How well do first-principles methods describe calcite-type MgCO3?

Bulk modulus
- calculated, PBE, Reuss's bound, as under hydrostatic pressure: 99.1 GPa
- calculated, r2SCAN: 117 GPa
- calculated, rVV10, Reuss's bound, as under hydrostatic pressure: 109 GPa
- calculated, PBE0: 113 GPa
- calculated, r2SCAN0: 123 GPa
- calculated, HSE06: 113 GPa
- calculated, HSE06+D3: 119 GPa
- calculated, LDA: 126 GPa
- calculated, PBE+D3: 108 GPa
- calculated, revTPSS, Reuss's bound, as under hydrostatic pressure: 106 GPa
- calculated, BLYP: 99.3 GPa
- calculated, RPBE, Reuss's bound, as under hydrostatic pressure: 88.2 GPa
- calculated, HSEsol: 120 GPa
- calculated, PBE: 103 GPa
- expt.: 108 GPa (calcite-type rhombohedral, 300 K, powder XRD in diamond-anvil cell)
- expt.: 114 GPa (Voigt-Reuss-Hill average of ultrasonic constants)
- expt.: 117 GPa (magnesite, single crystal, high-pressure single-crystal XRD)
- expt.: 112 GPa (calcite type, acoustic measurement)

Entropy at 300 K
- calculated, r2SCAN: 62.6 J/(K mol MgCO3)
- calculated, PBEsol: 65.45 J/(K mol MgCO3)
- calculated, PET-OMAD-S (machine-learned potential): 65.25 J/(K mol MgCO3)
- expt.: 65.7 J/(mol K) (standard entropy, magnesite, 298.15 K)

Static dielectric constant
- calculated, PBE+D3: 6.96
- calculated, LDA: 6.59
- calculated, BLYP: 7.42
- calculated, RPBE: 7.78
- calculated, HSE06: 6.7
- calculated, r2SCAN+rVV10: 6.42
- calculated, HSEsol: 6.49
- calculated, PBE: 7.041
- calculated, B3LYP: 6.89
- calculated, r2SCAN: 6.521
- calculated, PBE0: 6.71
- calculated, r2SCAN0: 6.29
- calculated, PBEsol: 6.752
- calculated, revPBE: 7.64
- expt.: 8.1 (298 K)
- expt.: 6.61 (powder, coaxial line at 900 MHz)

Formation energy
- calculated, revTPSS: -2.043 eV/atom
- calculated, r2SCAN0: -2.248 eV/atom
- calculated, PET-OMat (a learned potential that was trained on PBE), at its own relaxed structure and not DFT's: -2.03 eV/atom
- calculated, PBEsol: -2.144 eV/atom
- calculated, BEEF-vdW, with its ensemble's spread: -2.058 eV/atom
- calculated, LDA: -2.364 eV/atom
- calculated, PET-OMATPES (a learned potential that was trained on r2SCAN), at its own relaxed structure and not DFT's: -2.173 eV/atom
- calculated, r2SCAN: -2.211 eV/atom
- calculated, PBE0: -2.125 eV/atom
- calculated, r2SCANh: -2.226 eV/atom
- calculated, PBE: -2.031 eV/atom
- calculated, HSE06: -2.117 eV/atom
- calculated, LAK: -2.237 eV/atom
- calculated, PBEsol+D3(BJ): -2.248 eV/atom
- expt.: -1095.8 kJ/mol, or -2.2714 eV/atom (formation enthalpy, 298 K)
- expt.: -1112 kJ/mol, or -2.304 eV/atom (formation enthalpy, 298.15 K, reversed phase equilibrium)
- expt.: -266 kcal/mol, or -2.31 eV/atom (formation enthalpy, 298 K)

Lattice constant a
- calculated, LDA: 4.598 Å
- calculated, PBE: 4.685 Å
- calculated, RPBE: 4.735 Å
- calculated, PBE0: 4.633 Å
- calculated, HSE06: 4.634 Å
- calculated, LAK: 4.634 Å
- calculated, r2SCAN: 4.634 Å
- calculated, HSEsol: 4.607 Å
- calculated, r2SCAN0: 4.604 Å
- calculated, PBEsol: 4.648 Å
- calculated, BLYP: 4.71 Å
- calculated, vdW-DF3-opt2: 4.657 Å
- calculated, MS2: 4.631 Å
- calculated, revPBE: 4.724 Å
- expt.: 4.633 Å (magnesite)
- expt.: 4.63 Å (magnesite)

Poisson's ratio
- calculated, BLYP: 0.248
- calculated, rVV10: 0.252
- calculated, PET-OMAD-S (machine-learned potential): 0.231
- calculated, HSE06: 0.248
- calculated, AM05: 0.247
- calculated, PBEsol: 0.253
- calculated, MS2: 0.246
- calculated, RPBE: 0.247
- calculated, vdW-DF-cx: 0.244
- calculated, optB86b-vdW: 0.246
- calculated, PBE0: 0.248
- calculated, r2SCAN: 0.246
- calculated, PBE: 0.25
- calculated, LDA: 0.257
- expt.: 0.247 (magnesite)
- expt.: 0.25
- expt.: 0.251 (calcite type, 298 K, Hill average of single-crystal stiffnesses, ultrasonic pulse)

Young's modulus
- calculated, r2SCAN+D3: 184 GPa
- calculated, HSE06: 171 GPa
- calculated, AM05: 159 GPa
- calculated, PBEsol: 168.6 GPa
- calculated, r2SCAN: 179 GPa
- calculated, PBE: 154 GPa
- calculated, PET-OMAD-S (machine-learned potential): 178.3 GPa
- calculated, LDA: 183 GPa
- calculated, MS2: 178 GPa
- calculated, vdW-DF2: 160 GPa
- calculated, optB86b-vdW: 169 GPa
- calculated, r2SCAN+rVV10: 185 GPa
- calculated, r2SCANh: 182 GPa
- calculated, PBE0: 172 GPa
- expt.: 169.7 GPa (magnesite)

Lattice constant c
- calculated, optB86b-vdW: 14.98 Å
- calculated, BEEF-vdW: 15.31 Å
- calculated, optB88-vdW: 14.99 Å
- calculated, HSE06: 15.07 Å
- calculated, r2SCAN: 14.89 Å
- calculated, LDA: 14.59 Å
- calculated, PBE0: 15.05 Å
- calculated, r2SCAN+D4: 14.88 Å
- calculated, PBE: 15.18 Å
- calculated, r2SCAN+D3: 14.86 Å
- calculated, SCAN: 14.87 Å
- calculated, vdW-DF2: 15.28 Å
- calculated, PBEsol: 14.88 Å
- calculated, AM05: 15.07 Å
- expt.: 15.016 Å (magnesite)

C33
- calculated, LDA: 164 GPa
- calculated, PBEsol: 150.3 GPa
- calculated, PBE: 141 GPa
- calculated, r2SCAN+rVV10: 165 GPa
- calculated, optB88-vdW: 153 GPa
- calculated, PBE+D3: 148 GPa
- calculated, HSE06: 154 GPa
- calculated, r2SCAN: 160 GPa
- calculated, MS2: 157 GPa
- calculated, RPBE: 129 GPa
- calculated, revPBE+D3: 145 GPa
- calculated, rev-vdW-DF2: 149 GPa
- calculated, AM05: 141 GPa
- calculated, PBE0: 154 GPa
- expt.: 156 GPa (magnesite)
- expt.: 153.7 GPa (Brillouin spectroscopy)
- expt.: 157 GPa (Brillouin scattering)

Shear modulus
- calculated, MS2: 71.4 GPa
- calculated, PBEsol: 67.3 GPa
- calculated, LAK: 74 GPa
- calculated, PBE: 61.6 GPa
- calculated, HSE06: 68.5 GPa
- calculated, revTPSS: 67.6 GPa
- calculated, HSE06+D3: 73.1 GPa
- calculated, MACE-MPA-0 (machine-learned potential): 60.32 GPa
- calculated, AM05: 63.8 GPa
- calculated, LDA: 73 GPa
- calculated, r2SCAN: 72 GPa
- calculated, rVV10: 66.9 GPa
- calculated, PBE0: 68.7 GPa
- calculated, B3LYP: 66.8 GPa
- expt.: 68 GPa (magnesite, single crystal, 298 K, isotropic average)
- expt.: 69.9 GPa (Brillouin scattering)